According to DFT-HSE06, tetragonal TlAlPo2 [I4/mcm] (ε_biax = +4.5% in the (001) plane) has an a of 9.186 Å, a c lattice constant of 6.844 Å, a crystal density of 7.468 g/cm³, a mean NN distance of 2.914 Å, a shortest bond length from Tl to its first coordination sphere of 3.422 Å and a maximum first-shell bond length around thallium of 3.833 Å.

According to r2SCAN+rVV10, a cubic BaS(100)/cubic SnTe(100) stack has a separation work of 0.613 J/m2, a minimum distance across the interface d_min of 3.17 Å and an interface dipole of -1.62 eV.

At the r2SCAN+rVV10 level, KAuSe2 [P4/mbm] shows a d_NN(Au–Se) of 2.49 Å and a d_NN(K–Se) of 3.43 Å.

At the DFT-r2SCAN level, rhombohedral yttrium zinc tantalum nitride (Y2Zn2TaN5) [R-3m] shows a crystal density of 7.33 g/cm³, an E_compound − E_competing phases of 96 meV per atom and a cohesive energy E_c of 5.41 eV/atom.

According to DFT-r2SCAN, orthorhombic La6In5Al intermetallic [Immm] has an ε_2 at 0.5 eV excluding the intraband (Drude) term of 12, an ε_2 at 0.75 eV excluding the intraband (Drude) term of 32, an ε_2 at 1 eV excluding the intraband (Drude) term of 54, an ε_2 at 1.25 eV excluding the intraband (Drude) term of 47, an ε_2 at 1.5 eV excluding the intraband (Drude) term of 36 and an ε_2 at 2 eV excluding the intraband (Drude) term of 21.

At the r2SCANh level, monoclinic LiBe2BO4 [Pc] shows an atomic volume of 6.9 A^3/atom.

According to r2SCAN+rVV10, tetragonal Sr2Pd4SnBi3 intermetallic [P-4m2] has an unscreened Drude ħω_p of 4.33 eV, a smallest principal value of unscreened ħω_p of 2.98 eV, an energy of the lowest plasmon mode of 11.11 eV, a plasmonic figure of merit −ε′/ε″ at 633 nm of 0.95, a solar absorptance at zero transmittance of 39 % and a luminous transmittance T_lum for a 10 nm thin film of 56 %.

According to r2SCAN+rVV10, tetragonal Rb2NaAsCl6 [I4/m] has a conduction-band effective mass of 0.75 mₑ.

At the r2SCAN with the gap of HSE06, with independent particles level, BiNbO4 [C2/c] shows a maximum refractive index over all polarization directions at a wavelength of 450 nm of 2.73.

According to DFT-r2SCAN, wolframite-type InVO4 [P2/c] has a zz component of the In electric-field-gradient tensor in its principal axis system of -7.44 ×10²¹ V/m², an EFG asymmetry parameter η at the In site of 0.82, a magnitude of e²qQ/h at the In site of 139 MHz, a highest In NQR frequency of 21.8 MHz, a zz component of the V electric-field-gradient tensor in its principal axis system of -3.64 ×10²¹ V/m² and an EFG asymmetry parameter η at the V site of 0.59.

According to r2SCAN+rVV10, hexagonal Ba3Sb2P [P-62m] has a highest phonon frequency ω_max of 374 cm-1, an average phonon wavenumber of 106 cm-1, a Debye temp. (from avg. phonon frequency) of 203 K, a width of the largest phonon bandgap of 171 cm-1, a ZPVE of 19.7 meV per atom and a heat capacity per unit mass at constant volume and 298 K of 0.212 J/g·K.

At the DFT-r2SCAN level, rhombohedral calcium lutetium oxide (Ca3Lu4O9) [R3] shows a switching energy barrier ΔE (upper limit) of 73.9 meV per atom, a polar double-well depth (upper bound) of 18.5 meV per atom, an upper limit of the intrinsic coercive field of 77.3 MV/cm and an energy difference ΔE (non-polar reference minus polar structure) of 73.9 meV per atom.

According to DFT-r2SCAN, rhombohedral PdPt2Sn4 intermetallic [R-3m] has a ħω_p of 6.2 eV, a Fermi velocity v_F (rms) of 1.01 ×10⁶ m/s, a N_↑(E_F) + N_↓(E_F) of 0.31 per eV per atom, an Eliashberg coupling constant λ of 0.40, a transport EPC parameter of 0.39 and a phonon energy at 50% of the integrated transport EPC strength λ_tr of 8.6 meV.

According to DFT-r2SCAN, orthorhombic copper scandium tin selenide (CuScSnSe4) [Imma] has a reflectance at 589 nm of 31.92 %, a refractive index n (λ = 589 nm) of 3.234, an optical constant k at λ = 589 nm of 1.037, a refractive index n (λ = 193 nm) of 1.622 and an optical constant k at λ = 193 nm of 2.029.

According to DFT-r2SCAN, tetragonal HfRhPdZn intermetallic [I-4m2] has a R(450 nm) of 47 %, a R(550 nm) of 47 %, a R(633 nm) of 52 % and a R(650 nm) of 53 %.

According to DFT-r2SCAN, orthorhombic VCo2Pt3 intermetallic [Cmmm] has a magnitude of m_s(V) with SOC of 1.43 Bohr magnetons, a magnitude of m_s(Pt) with SOC of 0.20 Bohr magnetons and a total m_s (with SOC) of 2.91 μB per formula unit.

According to DFT-HSE06, orthorhombic MgGeO3 [Pnma] (in the MgSiO3 lattice) has a calculated minimum direct band gap of 6.611 eV. In experiments on unstrained MgGeO3 (Pbca), the optical gap is 5.68 eV (polycrystal, 295 K, diffuse reflectance).

According to r2SCAN+rVV10, orthorhombic barium copper aluminum selenide (BaCu2AlSe4) [I222] has an average interband dielectric loss factor ε″ over the 800–2500 nm band of 6.3.

According to DFT-HSE06, the B–H complex (B_Be–H_i) in bromellite (BeO) (remark: B_Be–H_i(-4) may not be converged) has a trap level E_t − E_v (2−/4−) of 8.53 eV and a trap depth E_c − E_t (2−/4−) of 1.05 eV.

According to DFT-r2SCAN, orthorhombic Mg2In2Sn3 intermetallic [Cmmm] has a ρλ product along the least favorable axis of 13.0 ×10⁻¹⁶ Ω m².

At the DFT-r2SCAN level, NdAsO4 [I41/a] shows a ratio of bulk to shear moduli (K/G) of 2.32, a longitudinal sound velocity v_L of 6.17 km/s, a transverse speed of sound of 3.23 km/s, a v_m of 3.61 km/s, a Debye temperature of 461 K and a κ_min of 1.3 W/m-K.

According to rev-vdW-DF2, 1T-PdTe2 (+1% uniaxial deformation along [11-20]) has a lowest Γ-point phonon frequency excluding acoustic modes (imaginary reported as negative) of 75.60 cm-1.

According to r2SCAN + spin-orbit coupling, n-type conduction in tetragonal ordered InAs0.5P0.5 [I-42d] (remark: The undoped crystal's own electrons and holes change the coefficient by 10 μV/K or more up to 10¹⁸ per cm³ at 900 K, and the second set's often at heavier doping and lower temperature too. Those values hang on the gap, and on giving electrons and holes the same relaxation time. r2SCAN usually makes a gap too narrow. HSE06 gives these bands a gap of 0.88 eV) has a Seebeck coefficient S at T = 600 K and doping concentration 1e+18 cm⁻³ of -211 uV/K and a Seebeck coefficient S at T = 600 K and doping concentration 1e+19 cm⁻³ of -81 uV/K.

According to DFT-r2SCAN, tetragonal Zr2Pt9Cu intermetallic [P4/mmm] has an unscreened Drude ħω_p of 4.07 eV, a smallest principal value of unscreened ħω_p of 3.57 eV, a solar absorptance at zero transmittance of 40 %, a luminous transmittance T_lum for a 10 nm thin film of 11 %, a bandwidth of hyperbolic dispersion of 0.00 eV and an average interband dielectric loss factor ε″ over the 800–2500 nm band of 30.

According to DFT (LDA), trigonal PtCu3Al6 intermetallic [P3m1] has a calculated band-gap energy of 0.00 eV.

According to r2SCAN+rVV10 with HSE06 band edges, Ca(111) deposited on SiO2(0001) (quartz structure) has an n-type barrier height of 1.09 eV.

According to r2SCAN+U+rVV10, triclinic C8H8Cu3Na2O16 [P-1] has a zz component of the Na electric-field-gradient tensor in its principal axis system of -0.68 ×10²¹ V/m², an EFG asymmetry parameter η at the Na site of 0.53, a magnitude of e²qQ/h at the Na site of 1.72 MHz and a highest Na NQR frequency of 0.897 MHz.

At the r2SCAN+rVV10 level, monoclinic Ag(NO3)2 [C2/c] shows a largest on-site spin moment (sphere-integrated) of 0.35 Bohr magnetons.

At the r2SCAN+U+rVV10 level, triclinic thallium calcium cobalt bromide (TlCaCo2Br8) [P-1] shows a calculated band-gap energy of 0.17 eV.

At the DFT-r2SCAN level, monoclinic scandium molybdenum aluminum carbide (Sc4Mo2Al3C3) [C2/c] shows an avg. Bader charge (Sc) of 1.57 e, an avg. Bader charge (Mo) of 0.57 e, an avg. Bader charge (Al) of -0.64 e and an avg. Bader charge (C) of -1.83 e.

According to DFT-PBEsol, tetragonal lithium strontium titanium oxide (Li2SrTiO4) [I-42m] has a formation energy per atom of -2.78 eV/atom.

According to r2SCAN+rVV10, tetragonal Ag2CdSiTe4 [I-42m] (evaluated at temperature T = 300 K) has a third-order anharmonic force in classically sampled thermal configurations as a percent of the harmonic force of 23, a percentage of the inverse lifetime of heat-carrying phonons due to four-phonon collisions of 31 and a coherence contribution to lattice thermal conductivity in percent of 13.